Calculated properties

- AuNi4Tb (F-43m): DFT-r2SCAN site moments without 4f moments (Tb) -0.06 μB, site moments without 4f moments (Ni) 0.42 μB
- TlVCl6 (R-3): r²SCAN+rVV10 volume 24 Å³/atom
- MgRh2P (Pnma): DFT-r2SCAN magnetic moment 0.0 μB/atom
- eulytine-type Bi4Ge3O12 (100) grown on TiO2 (112) (I41/amd): r²SCAN+rVV10 with HSE06 band edges valence offset (film less substrate) 0.304 eV, conduction offset (film less substrate) 1.29 eV
- NaGdMo2O8 (I-4): DFT-r2SCAN electron density of states mass 2.5 m_e, effective density of conduction states at 300 K 1e+20 per cm³, distance to the next conduction band of its spin 0.29 eV, distance to the conduction bottom of the other spin 0.09 eV, hole mass 3.3 m_e, hole density of states mass 4.6 m_e
- CrW2 (Cmcm): DFT-r2SCAN bulk modulus 302 GPa
- Zn3Fe9P8O32 (P-1): r²SCAN+U shifted to the HSE06 gap onset of direct absorption at 1 per μm 4.28 eV, computed onset above band gap 0.53 eV, onset of direct absorption at 10 per μm 6.09 eV, direct absorption at 589 nm 0.00 per μm, efficiency of an ideal solar cell 0.5 μm thick by direct absorption 0.0 %
- NpBaRb2O5 (Immm): r²SCAN+U sizes of spin moments (with spin-orbit coupling, Np) 0.97 μB
- Ni4ZrSb (F-43m): DFT-r2SCAN density of states within about 0.2 eV of the Fermi level 0.324 states/eV per atom, spin polarisation near the Fermi level -71.52 %, largest spin moment on one atom 0.319 μB
- NpPr2O4Se (R-3m): r²SCAN+U density 7.85 g/cm³, energy above competing phases 24 meV/atom
- Al10ZnO16 (R3m), In incorporated on the Zn sublattice (In_Zn): r²SCAN with HSE06 band edges zero phonon line (hole capture at charge 0) 5.58 eV, relaxation energy (hole capture at charge 0) 1.12 eV, mean phonon energy (hole capture at charge 0) 88 meV, lower bound on the Huang Rhys factor (hole capture at charge 0) 12.8, classical barrier to nonradiative capture (hole capture at charge 0) 4.44 eV, emission peak if radiative (hole capture at charge 0) 4.46 eV
- Ag3BO3 (R-3c): DFT-r2SCAN volume 14 Å³/atom [experiment: volume 13.59 Å³/atom (diffraction)]
- ThOI (R-3m): r²SCAN+rVV10 electrons per atom (filled shells, I 5p) 5.2, band centre from the valence band top (filled shells, I 5p) -4.19 eV
- a-Ag5Sb39Se56 (at.%): r²SCAN with HSE06's shift (remark: a learned potential made the glass) refractive index at 1550 nm 3.360
- MgIr2 (P63/mmc), (0001) surface, ending in half a plane of Ir over Mg: DFT-r2SCAN outer atoms move out from slab middle (Ir) 0.00 Å
- Fe5Ga2Ge (I4/mmm): DFT-PBEsol magnetic moment 0.5 μB/atom